HSE06 predicts that Mg2FeSbO6 (space group P2_1/m) has a calculated band gap of 3.81 eV.
r²SCAN gives BaLaMgTaN4 (space group P21/c) a volume of 16.4 Å³ per atom.
r2SCAN+rVV10 predicts that Tl3Ca2USe6 (space group C2/m) has an energy above hull of 0.0 meV/atom, a cohesive energy of 4.19 eV/atom, a density of 6.73 g/cm³ and a formation energy with spin-orbit coupling of -1.353 eV/atom.
r2SCAN+rVV10 predicts that CoTh2Br2 (space group C2/m) has a nearest neighbours (Co–Th) of 2.66 Å and a nearest neighbours (Th–Br) of 3.11 Å.
HSE06 with spin–orbit coupling predicts that holes in BaAu2GeSeS3 (space group P1) has a Seebeck coefficient at 600 K (doping 1e+18 per cm³) of 507 μV/K, a Seebeck coefficient at 600 K (doping 1e+19 per cm³) of 311 μV/K and a Seebeck coefficient at 600 K (doping 1e+20 per cm³) of 132 μV/K.
r2SCAN with spin–orbit coupling predicts that n-type carriers in Ca6PtO8 (space group Fm-3m) has a Seebeck coefficient at 300 K (doping 1e+18 per cm³) of -561 μV/K, a Seebeck coefficient at 300 K (doping 1e+19 per cm³) of -364 μV/K, a Seebeck coefficient at 300 K (doping 1e+20 per cm³) of -178 μV/K and a Seebeck coefficient at 300 K (doping 1e+21 per cm³) of -51 μV/K.
GGA-PBEsol gives MgInAlO4 (space group R3m) a volume of 11.2 Å³ per atom.
r²SCAN gives CeIrSi2 (space group Cmcm) a reflectance (450 nm) of 42 %, a reflectance (550 nm) of 54 %, a reflectance (633 nm) of 57 % and a reflectance (650 nm) of 57 %.
GGA-PBEsol gives AgAlSeSO8 (space group Cm) a volume of 12.8 Å³ per atom.
MACE-MPA-0 (machine-learned potential) predicts that CrCo3 (space group Pmmn) has a shear modulus (Hill average) of 114.4 GPa, a Young's modulus (Hill average) of 292.9 GPa, a Poisson's ratio (Hill average) of 0.280, a longitudinal speed of sound in a polycrystal of 6.481 km/s, a transverse speed of sound in a polycrystal of 3.583 km/s and an elastic Debye temperature of 540.0 K.
AM05 predicts that CaO2 (space group Immm) has a calculated band gap of 1.96 eV.
SevenNet-l3i5+D3(BJ) (machine-learned potential) gives CsCl-type CsH (space group Pm-3m) a volume of 27.6 Å³ per atom. Experimentally, CsH (Fm-3m) has a volume of 32.40 Å³/atom (diffraction).
r²SCAN predicts that Mg8Au6Al (space group R-3) has a volume of 19.6 Å³ per atom.
r2SCAN with HSE06's shift predicts that melt-quenched amorphous ITO (Sn:In = 51:49) (remark: a learned potential made the glass) has a refractive index at 633 nm of 2.105.
r²SCAN gives ScHf2Co3 (space group P-3m1) a magnetic moment of 0.35 μB per atom.
r²SCAN predicts that MgAgCd2 (space group Pmmn) has a mean Bader charge (Mg) of 1.54 e, a mean Bader charge (Ag) of -0.78 e and a mean Bader charge (Cd) of -0.38 e.
r²SCAN predicts that Mg2Ir5GeB2 (space group P4/mbm) has a volume of 12.9 Å³ per atom.
r²SCAN gives the (20-1) surface of monoclinic NiCo2Se4 (space group C2/m) (ending in Se over Co) a surface energy of 0.35 J/m².
HSE06 predicts that Al incorporated on the Mg sublattice (AlMg) in Mg2NbN3 (space group C2/c) (remark: further charges may be stable) has a transition level above valence band (+1/0) of 2.29 eV and a transition level below conduction band (+1/0) of 0.02 eV.
r2SCAN with HSE06 band edges predicts that F incorporated on the S sublattice (FS) in In6S7 (space group P2_1/m) (Wyckoff site 2e at 0.83, 0.25, 0.97, growth conditions giving the lowest defect formation energy) has a formation energy with Fermi level at valence band top (charge +1) of 0.15 eV, a formation energy with Fermi level at valence band top (charge 0) of 0.95 eV and a formation energy with Fermi level at valence band top (charge -1) of 1.86 eV.
r2SCAN with spin–orbit coupling gives holes in alpha-Na3AlH6 a Seebeck coefficient at 900 K (doping 1e+18 per cm³) of 745 μV/K, a Seebeck coefficient at 900 K (doping 1e+19 per cm³) of 547 μV/K, a Seebeck coefficient at 900 K (doping 1e+20 per cm³) of 350 μV/K and a Seebeck coefficient at 900 K (doping 1e+21 per cm³) of 164 μV/K.
r²SCAN predicts that Mg6SnO8 (space group Fm-3m) has an isochoric specific heat at 298 K of 0.715 J/(g K).
r2SCAN with HSE06 band edges gives Al incorporated on the Zr sublattice (AlZr) in Ca2Zr3O8 (space group C2/m) (under growth conditions most conducive to the defect, on the 2a site at (0, 0, 0)) (remark: further charges may be stable) a formation energy with Fermi level at valence band top (charge +1) of 0.90 eV, a formation energy with Fermi level at valence band top (charge 0) of 1.76 eV and a formation energy with Fermi level at valence band top (charge -1) of 3.29 eV.
r2SCAN+rVV10 gives WOF3 (space group Cmcm) (+2.4% biaxial strain in the (100) plane) a lowest optical phonon at the zone centre (negative if imaginary) of 105.8 cm⁻¹.
PBEsol+DMFT at 600 K with a fixed double counting, paramagnetic predicts that Fe2Pt (space group Fd-3m) has a paramagnet's gap by DMFT of 0.0 eV, a largest instantaneous local moment along one axis by DMFT of 2.55 μB and a paramagnet's largest lasting local moment along one axis by DMFT of 2.14 μB.
r²SCAN gives Ti4CoGa3 (space group P4/mmm) a shear modulus of 66.1 GPa, a Young's modulus of 170 GPa, a Poisson ratio of 0.28, a density of 6.39 g/cm³, a hydrostatic bulk modulus of 130 GPa and a universal anisotropy index of 0.60.
MACE-MPA-0 (machine-learned potential) gives CaVZnF6 (space group P312) (+3.6% biaxial (0001) strain at constant perpendicular cell length) a lowest optical phonon at the zone centre (negative if imaginary) of 118.4 cm⁻¹.
r2SCAN+rVV10 predicts that Sr3InO (space group P6_3/mmc) has a mean Bader charge (Sr) of 1.30 e, a mean Bader charge (In) of -2.37 e and a mean Bader charge (O) of -1.54 e.
r²SCAN gives Ba2Mg3F10 (space group C2/m) a mean on site force constant (Ba) of 102 N/m, a mean on site force constant (Mg) of 209 N/m and a mean on site force constant (F) of 103 N/m.
r2SCAN+U gives CaNiP2O7 (space group P-1) (temperature: 600 K) a frequency below which heat is carried (50%) of 87 cm-1 and a frequency below which heat is carried (90%) of 578 cm-1.
r²SCAN gives CaMg4Sn3 (space group P4/mmm) a colour CIELAB (L*) of 79, a colour CIELAB (a*) of -1, a colour CIELAB (b*) of -4 and a colour CIELAB (C*) of 4.
r2SCAN+rVV10 gives spinel Y2CdSe4 (temperature: 300 K) a lattice thermal conductivity of 3.7 W/(m K), an isotopically pure lattice thermal conductivity of 3.7 W/(m K), a lattice thermal conductivity in 100 nm grains of 1.9 W/(m K), a lattice thermal diffusivity of 2.6 mm²/s, an isochoric heat capacity of 1.40 MJ/(m³ K) and a heat capacity weighted anharmonic linewidth percent of frequency of 1.7.